r2SCAN predicts that Nd2NiPd intermetallic (space group Pnma, orthorhombic) has a volume per atom of 23.1 A^3/atom.
r2SCAN predicts that ThAl intermetallic (space group Cmcm, orthorhombic) (remark: the magnetic order is undecided) has a magnetic moment of 0.23 μB per atom.
PBE+D3 gives TiAs2S2 (space group R-3m, rhombohedral) a magnetic moment of 0.00 μB per atom.
r2SCAN gives Mn2OCl2 (space group F222, orthorhombic) a maximum atomic magnetic moment μ_max of 3.90 μ_B, a magnetic polarization J of 0.00 T and a ferromagnetic stabilization energy relative to the lowest competing magnetic order of -192 meV per magnetic atom.
r2SCAN+rVV10 predicts that NiC6I2 (space group R-3m, rhombohedral) has a D_calc of 4.10 g cm⁻³, an energy above the convex hull of competing phases of 41 meV/atom, an atomization energy per atom of 6.08 eV per atom and an electronic DOS g(E_F) of 0.10 per eV per atom.
HSE06 predicts that potassium silver palladium bromide (KAgPdBr6) (space group R3, rhombohedral) has a calculated band gap E_g of 1.40 eV.
r2SCAN gives cobalt gallium nitride (CoGaN2) (space group I-42d, tetragonal) a maximum atomic magnetic moment μ_max of 2.28 μ_B, a magnetic polarization J of 0.00 T, a magnitude of the spin polarisation P at the Fermi energy of 0.0 % and a ferromagnetic stabilization energy relative to the lowest competing magnetic order of -175 meV per magnetic atom.
PBE gives rock-salt CaSe (+1% strain applied along the [001] axis) a calculated band gap E_g of 2.09 eV. Measurements on unstrained CaSe (Fm-3m) find a band gap of 3.85 eV.
r2SCAN gives lutetium magnesium titanium oxide (Lu2MgTiO6) (space group P21/c, monoclinic) a D_calc of 8.07 g cm⁻³, an energy above the convex hull of competing phases of 55 meV/atom and an atomization energy per atom of 6.71 eV per atom.
r2SCAN with independent particles and HSE06's gap, at long wavelengths predicts that In2Si2O7 (space group C2/m) (gap: HSE06, wavelength: 589, thickness: 500) has a static refractive index in the independent-particle approximation of 1.74 and an IPA birefringence Δn(0) in the static limit of 0.064.
r2SCAN+rVV10 gives La4Sn2BrCl3 (space group P3m1, trigonal) a D_calc of 5.18 g cm⁻³, an energy above the convex hull of competing phases of 29 meV/atom and an atomization energy per atom of 4.81 eV per atom.
PBEsol predicts that hafnium germanide (Hf2Ge) (space group I4/mcm, tetragonal) (-1.2% (001) biaxial strain) has a lattice strain perpendicular to the (001) planes of 0.678 %.
r2SCAN+rVV10 gives barium magnesium zirconium sulfide (BaMgZr2S6) (space group P-31m, trigonal) a D_calc of 3.36 g cm⁻³, an energy above the convex hull of competing phases of 43 meV/atom and an atomization energy per atom of 5.36 eV per atom.
r2SCAN predicts that aluminum oxide (Al2O3) (space group Pbcn, orthorhombic) has a compression modulus of 256 GPa. Experimentally, Al2O3 (R-3c) has a bulk modulus of 250 GPa (ceramic, hot-pressed, density 3.92 g/cm3, ultrasonic velocity).
r2SCAN gives ThGeSe (space group I4/mmm, tetragonal) a calculated band gap E_g of 0.00 eV.
r2SCAN gives Lu2TcAg intermetallic (space group P4/mmm, tetragonal) a formation energy of -0.24 eV per atom.
PET-OMAD-S+D3(BJ) (machine-learned potential) gives InGaAlP3 (space group P3m1) an elastic modulus C44 of 31.42 GPa, a ν_H of 0.299, a hardness (Vickers, empirical estimate) of 5.515 GPa, a polycrystalline longitudinal sound velocity of 5.686 km/s, a shear sound speed (polycrystalline) of 3.042 km/s and a Debye temperature Θ_D from the average sound velocity of 364.6 K.
r2SCAN gives TiNi2Si2 (space group I4/mmm) (no spin) a D_calc of 5.78 g cm⁻³, an atomization energy per atom of 5.31 eV per atom and an electronic DOS g(E_F) of 0.766 per eV per atom.
r2SCAN+rVV10 predicts that cesium mercury scandium selenide (CsHgScSe3) (space group P21/m, monoclinic) has a formation energy of -1.31 eV per atom.
HSE06 predicts that Hf5O7F6 (space group Pmma, orthorhombic) has a formation energy of -3.74 eV per atom.
r2SCAN+rVV10 predicts that BaAl(BO3)F2 (space group P63/m, hexagonal) has a calculated band gap E_g of 7.28 eV. Experiment gives BaAl(BO3)F2 (P-62c) an optical gap of 7.52 eV (UV absorption edge).
r2SCAN gives MgZnGe2O6 (space group C2/c, monoclinic) (in the unit cell of MgZnSi2O6) a calculated band gap E_g of 3.47 eV.
HSE (25% exact exchange, 33% in cubic BN) gives BAs with Be impurities at 10^18.78 cm⁻³, grown at 900 °C under conditions corresponding to 0.2 on a scale from anion-poor (0) to anion-rich (1) an acceptor ionisation energy of 0.0488 eV.
r2SCAN gives LaCo2SbN (space group Cmcm) a magnetic moment of 0.00 μB per atom.